Values from experiment

PbS (halite, Fm-3m, Z = 4, 298 K) | measured | unit cell volume 209.2 Å³
Ba2FeSbS5 (Pnma, Z = 4, 293 K, diffraction) | measured | unit cell volume 957.3 Å³
Ag3AsS3 (proustite, R3c, hexagonal axes, 42 atoms per cell) | measured | unit cell volume 880.9 Å³
CuI (zincblende, F-43m, Z = 4, X-ray diffraction) | measured | unit cell volume 224.8 Å³
HfAl (Cmcm, 8 atoms per cell, quoted from Edshammar) | measured | unit cell volume 150.9 Å³
Mg2Si (β (antifluorite), Fm-3m, Z = 4, precipitate in Al alloy matrix) | measured | unit cell volume 256 Å³
TiFe2 (MgZn2 type (C14), P63/mmc, Z = 4) | measured | unit cell volume 153.5 Å³
K2C3O5N4 (P21/c, Z = 4, 296 K, diffraction) | measured | unit cell volume 747.8 Å³
CaHBr (PbFCl type, P4/nmm, 6 atoms per cell) | measured | unit cell volume 117.7 Å³
Pb2SO5 (C2/m, Z = 4, diffraction) | measured | unit cell volume 492.5 Å³
TmRhSn (Fe2P type, P-62m, 9 atoms per cell) | measured | unit cell volume 180.4 Å³
MnCr2S4 (spinel, Fd-3m, Z = 8) | measured | unit cell volume 1039 Å³
Bi3BTeO9 (P63, 28 atoms per cell, 293 K, diffraction) | measured | unit cell volume 391.2 Å³
EuGa4 (I4/mmm, Z = 2, diffraction) | measured | unit cell volume 209.4 Å³
CaSn(BO3)2 (nordenskioldine, dolomite type, R-3, hexagonal axes, Z = 3) | measured | unit cell volume 328.2 Å³
SrHfS3 (Pnma, Z = 4, quoted experimental cell) | measured | unit cell volume 460.5 Å³
C6H6ON2 (P21/c, 60 atoms per cell, 90 K, diffraction) | measured | unit cell volume 559 Å³
LiB3O5 (Pna21, Z = 4, 293 K, diffraction) | measured | unit cell volume 320.3 Å³
V4GaS8 (F-43m, Z = 4, 295 K, synchrotron powder X-ray diffraction) | measured | unit cell volume 902.8 Å³
CaRuO3 (Cmcm, 20 atoms per cell, 300 K, powder X-ray diffraction) | measured | unit cell volume 223.3 Å³
Zn3N2 (C-rare earth (bixbyite), Ia-3, Z = 16) | measured | unit cell volume 924.9 Å³
SrSi2 (SrSi2 type, cubic, P4132, Z = 4) | measured | unit cell volume 279.1 Å³
Co2Hg2H2S2O11 (Pbcm, Z = 4, diffraction) | measured | unit cell volume 895.6 Å³
K2FeC4O4 (Fddd, Z = 8, diffraction) | measured | unit cell volume 1478 Å³
SrBiO3 (P21/c, Z = 4, diffraction) | measured | unit cell volume 307.6 Å³
Na2Pt4Se6 (P63mc, Z = 2) | measured | unit cell volume 543 Å³
GeH4C5SNClO (P21/c, 56 atoms per cell, 100 K, diffraction) | measured | unit cell volume 764.3 Å³
Cd3Mg (Ni3Sn type, P63/mmc, Z = 2) | measured | unit cell volume 172.1 Å³
ZnSb2O4 (schafarzikite type, P42/mbc, Z = 4) | measured | unit cell volume 432 Å³
KBiO3 (cubic perovskite, Pm-3m, Z = 1, high-pressure synthesised) | measured | unit cell volume 75.62 Å³
TiAs (α, TiAs type, P63/mmc, Z = 4, 298 K) | measured | unit cell volume 138.6 Å³
GaP2O9 (P63, Z = 6, diffraction) | measured | unit cell volume 1185 Å³